By experiment, one obtains for Ti5Sb3Cu (Hf5Sn3Cu type, P63/mcm, Z = 2) a unit-cell volume of 307.2 Å³.
By experiment, one obtains for BaMgF4 (Cmc21, Z = 4, 250 K, diffraction) a unit-cell volume of 348.7 Å³.
By experiment, one obtains for C7H10B2O5 (P-1, 48 atoms per cell, 100 K, diffraction) a unit-cell volume of 455.9 Å³.
Measurements on CuAlSe2 (chalcopyrite, I-42d, Z = 4, 298 K) yield a unit-cell volume of 343.7 Å³.
Measurements on Nb2CS (P63/mmc, 8 atoms per cell, powder XRD) yield a unit-cell volume of 106.9 Å³.
By experiment, one obtains for MnSb2O6 (P321, Z = 3, diffraction) a unit-cell volume of 317.1 Å³.
By experiment, one obtains for Ba2MgH6 (P-3m1, Z = 1, 298 K, synchrotron powder XRD) a unit-cell volume of 128.5 Å³.
By experiment, one obtains for TiFe (B2 (CsCl type), Pm-3m, 2 atoms per cell, composition approximately 50 at.% Fe) a unit-cell volume of 26.41 Å³.
By experiment, one obtains for PdSe2 (Pbca, Z = 4, diffraction) a unit-cell volume of 254.5 Å³.
Measurements on CeRh2 (MgCu2 type, Fd-3m, 24 atoms per cell, from Ce-rich alloy) yield a unit-cell volume of 429.9 Å³.
By experiment, one obtains for Sr3Sc2Ge3O12 (garnet, Ia-3d, 160 atoms per cell, X-ray diffraction) a unit-cell volume of 2090 Å³.
By experiment, one obtains for Si3N4 (α, P31c, Z = 4, polycrystal, X-ray diffraction) a unit-cell volume of 292 Å³.
By experiment, one obtains for H3C3IO2 (Cmce, 72 atoms per cell, 213 K, diffraction) a unit-cell volume of 1006 Å³.
By experiment, one obtains for C10H8Br4CuN2 (P-1, Z = 1, 85 K, diffraction) a unit-cell volume of 345.8 Å³.
By experiment, one obtains for Nd3AlN (cubic, Pm-3m, 5 atoms per cell, nitrogen-deficient) a unit-cell volume of 120.5 Å³.
Measurements on Li2Be2H4NF7 (Pnma, 64 atoms per cell, 293 K, diffraction) yield a unit-cell volume of 608.1 Å³.